Q: What does HSE06 give for K$_2$LaNpO$_6$ [Fm$\bar{3}$m]?
A: The computed minimum direct band gap is 3.16 eV, the computed band-gap energy (incl. SOC) is 2.68 eV and the computed lowest direct bandgap including spin-orbit interaction is 2.72 eV.

In experiments on Cs (Im-3m), the shear modulus is 0.65 GPa (bcc, 298 K), the Young's modulus is 1.75 GPa (bcc), the Poisson's ratio is 0.295 (bcc, 298 K), the density is 1.873 g/cm³ (at STP) and the bulk modulus is 2.1 GPa (corrected to 0 K and for zero-point phonon effects).
Task: estimate the r²SCAN result for Cs [Im$\bar{3}$m].
Answer: shear elastic modulus 0.7 GPa, Young's modulus E 1.8 GPa, transverse contraction ratio 0.34, ρ 1.79 g/cm3, bulk modulus (K) 1.8 GPa and A$_U$ 3.0